First-principles data

compound	symmetry	system	functional	remark	result
Sr4Al6O12Te	I-43m	pH: 7	a Pourbaix diagram (r²SCAN, with tabulated energies of ions and oxides)	-	driving force to decompose in water at pH 7 and 1.23 V 0.48 eV per atom; share of its atoms other than O and H that dissolve or leave as gas at pH 7 and 1.23 V 46 %
IrRhNi2	I-4m2	Pd substituting for Ir, 1 in 9	HSE06	-	density of states within about 0.4 eV of the Fermi level 0.779 states/eV per atom
C8H24N4P4	I4_1/a, tetragonal	-	r²SCAN+rVV10	-	energy above hull 15 meV/atom; cohesive energy 4.04 eV/atom; density 1.32 g/cm³
Sc2CoGaGe	C2/m, monoclinic	-	SevenNet-l3i5 (machine-learned potential)	-	volume 17 Å³ per atom
InAl2P2Bi	I-4m2	-	r²SCAN+rVV10	-	computed band gap 0.8 eV
monolayer PtSe2 on Cd(0001)	-	-	r²SCAN+rVV10	-	unrelaxed work of separation 0.567 J/m²; spacing 3.02 Å; work function of the contact 3.89 eV; change of vacuum level on adding the sheet 0.744 eV
KCuBr2	Cmcm	-	r²SCAN+rVV10	-	nearest neighbours (Cu–Br) 2.42 Å; nearest neighbours (K–Br) 3.26 Å
Zn2Al2S2Se3	P-3m1, trigonal	-	AK13	-	computed smallest direct gap 1.697 eV
TiGe3O8	C222, orthorhombic	-	HSE06	doubtful: it includes the strain energy of another functional's geometry	energy of mixing from TiO2 and GeO2 in the I41/amd structure 17.25 meV/atom
Pd(SO4)2	C2/m, monoclinic	-	r²SCAN+rVV10	-	energy above hull 0.0 meV/atom; cohesive energy 4.08 eV/atom; density 3.54 g/cm³
Y7Co6Al7	P4/mbm, tetragonal	-	r²SCAN	-	volume 19 Å³ per atom
LuNbO4	P2/c	Lu on Nb's site	r²SCAN with HSE06 band edges	-	zero phonon line (electron capture at charge -1) 3.67 eV; relaxation energy (electron capture at charge -1) 0.91 eV; mean phonon energy (electron capture at charge -1) 53 meV; lower bound on the Huang Rhys factor (electron capture at charge -1) 17.2; classical barrier to nonradiative capture (electron capture at charge -1) 2.10 eV; emission peak if radiative (electron capture at charge -1) 2.76 eV
Ba2CoMnAl2F14	C2/c, monoclinic	-	r²SCAN+U	-	electrons per atom (filled shells, Ba 5p) 5.9; band centre from the valence band top (filled shells, Ba 5p) -10.67 eV; electrons per atom (filled shells, Co 3d) 7.1; band centre from the valence band top (filled shells, Co 3d) -2.12 eV; electrons per atom (filled shells, Mn 3d) 5.1; band centre from the valence band top (filled shells, Mn 3d) -1.63 eV
Ca3OsO6	P2_1/c, monoclinic	-	r²SCAN	-	shear modulus 61.5 GPa; Young's modulus 160 GPa; Poisson ratio 0.30; density 5.30 g/cm³; hydrostatic bulk modulus 130 GPa; universal anisotropy index 0.34
ZnIn2O4	R3m, rhombohedral	-	r²SCAN+D3(BJ)	-	density 6.583 g/cm³; mean distance to the nearest neighbour 2.050 Å; lattice constant a 3.467 Å; lattice constant c 26.10 Å; mean distance from the O site to its first shell of neighbours 2.119 Å
P-4m2 AlInP2(100) [zincblende (110)]/I4/mmm Ba2ZrO4(001)	-	-	r²SCAN+rVV10 with HSE06 band edges	-	valence offset (film less substrate) 1.36 eV; conduction offset (film less substrate) -1.06 eV
PtSi(110)/Si0.5Ge0.5(111) interface with Al substituted for Ge or Si	-	0.63×10¹⁴/cm²	r²SCAN	an idealized interface; this method failed its lab check	segregation energy (from the interior of Si0.5Ge0.5) -1.61 eV; segregation energy (from the interior of PtSi) 0.08 eV
Fe2Co3Ge	P-3m1, trigonal	-	HSE06	-	net moment 1.8 μB per atom
Na2ReO3	P6_3/mcm, hexagonal	300 K	r²SCAN	-	median free path (heat carriers) 25 nm; median speed (heat carriers) 2.4 km/s; median lifetime (heat carriers) 10 ps
TlPF6	R-3m, rhombohedral	-	LDA	-	lowest optical phonon at the zone centre (negative if imaginary) -58.11 cm⁻¹
Nb3Pt on amorphous ZrO2	-	-	r²SCAN	a learned potential made the glass; this method failed a lab check: effective work function on HfO₂	effective work function 4.04 eV
HfIn3	I4/mmm, tetragonal	-	r²SCAN	-	colour CIELAB (L*) 84; colour CIELAB (a*) -1; colour CIELAB (b*) 0.00; colour CIELAB (C*) 1
FePt4Zn	P4/mmm, tetragonal	under biaxial strain of -3% in the (001) plane	PET-OMat-S (machine-learned potential)	-	energy relative to the unstrained cell 22.00 meV/atom; mean in-plane stress, positive in tension -8.685 GPa
ScGaO3	R-3, rhombohedral	p-type transport	r²SCAN with spin–orbit coupling	-	Seebeck coefficient at 900 K (doping 1e+18 per cm³) 896 μV/K; Seebeck coefficient at 900 K (doping 1e+19 per cm³) 698 μV/K; Seebeck coefficient at 900 K (doping 1e+20 per cm³) 500 μV/K; Seebeck coefficient at 900 K (doping 1e+21 per cm³) 302 μV/K